Crystal	Symmetry	Case	Functional	Result	experimental value
thiospinel CuTi2S4	-	double counting: fixed, kelvin: 600	PBEsol+DMFT at 600 K with a fixed double counting, paramagnetic	DMFT-calculated electronic gap of the paramagnet 0.0 eV; DMFT mass enhancement 1.30; linear specific-heat coefficient γ (DMFT, per f.u.) 16.2 mJ/(mol K²); max. long-lived local moment mz (DMFT, PM phase) 0.20 Bohr magnetons; largest DMFT instantaneous on-site magnetic moment (z component) 1.49 Bohr magnetons	CuTi2S4 (Fd-3m): band gap 0 eV (a metal, no gap), Sommerfeld coefficient 23.87 mJ/(mol K²) (below 10 K, by relaxation calorimetry, on a polycrystal)
IrGe	Pnma	-	PBEsol+DMFT at 600 K with a fixed double counting, paramagnetic	DMFT-calculated electronic gap of the paramagnet 0.0 eV; DMFT mass enhancement 1.07; linear specific-heat coefficient γ (DMFT, per f.u.) 2.5 mJ/(mol K²); DMFT instantaneous local magnetic moment 1.249 Bohr magnetons; long-lived local magnetic moment (DMFT) 0.05 Bohr magnetons	band gap 0 eV (B13, MnP type, a metal, no gap), Sommerfeld coefficient 3.52 mJ/(mol K²) (below 6 K, from the heat capacity, on a polycrystal)
NiSi	C2/m	double counting: fixed, bands: r2scan, kelvin: 600	r2SCAN+DMFT at 600 K with a fixed double counting, paramagnetic	DMFT-calculated electronic gap of the paramagnet 0.0 eV; DMFT mass enhancement 1.12; linear specific-heat coefficient γ (DMFT, per f.u.) 1.3 mJ/(mol K²); max. long-lived local moment mz (DMFT, PM phase) 0.03 Bohr magnetons; largest DMFT instantaneous on-site magnetic moment (z component) 0.94 Bohr magnetons	NiSi (Pnma): band gap 0 eV (metallic, no gap), Sommerfeld coefficient 1.73 mJ/(mol K²)
cubic perovskite SrVO3	-	double counting: following, bands: pbesol, kelvin: 600	PBEsol+DMFT at 600 K, paramagnetic	DMFT-calculated electronic gap of the paramagnet 0.0 eV; DMFT mass enhancement 1.65; linear specific-heat coefficient γ (DMFT, per f.u.) 7.8 mJ/(mol K²); max. long-lived local moment mz (DMFT, PM phase) 0.39 Bohr magnetons; largest DMFT instantaneous on-site magnetic moment (z component) 1.58 Bohr magnetons	SrVO3 (Pm-3m): Sommerfeld coefficient 8.2 mJ/(mol K²) (from about 0.5 to 20 K, by heat-pulse calorimetry, on a polycrystal)